First-principles data

formula; space group; system; lab value; method; remark; result
inverse trirutile WV₂O₆; -; -; -; r²SCAN+U; -; "average Bader volume of V 7.8 Å3; average Bader volume of W 8.5 Å3; average Bader volume of O 12.0 Å3"
CaSrO₂; P4/mmm; -; -; DFT-r2SCAN; -; K0 103 GPa
D022 Ga₃Nb; -; +0.8% uniaxial strain along [001]; -; DFT-r2SCAN; -; lowest optical-branch frequency at the BZ center (negative for an imaginary mode) 82.13 cm⁻¹
NiAs-type PdTe; -; (0001) surface plane, terminated by a half layer of Te over Pd; -; DFT-r2SCAN; -; vertical relaxation of surface tellurium (negative towards the centre of the slab) -0.14 Å
A15 IrNb₃; -; -; volume = 16.92 Å³/atom (diffraction); SCAN; -; V/N 16.9 Å³ per atom
amorphous HfO₂/SiGe₃ heterojunction; -; -; -; dielectric-dependent PBE0; "a learned potential made the glass; this method failed its lab check"; calculated insulator bandgap Eg 6.232 eV
InLiK₂As₂; Cmce; -; -; DFT-r2SCAN; -; calculated Eg 1.14 eV
LiNaSeO₄; F-43m; -; -; MACE-MPA-0+D3(BJ) (machine-learned potential); -; lowest optical-branch frequency at the BZ center (negative for an imaginary mode) -173.7 cm⁻¹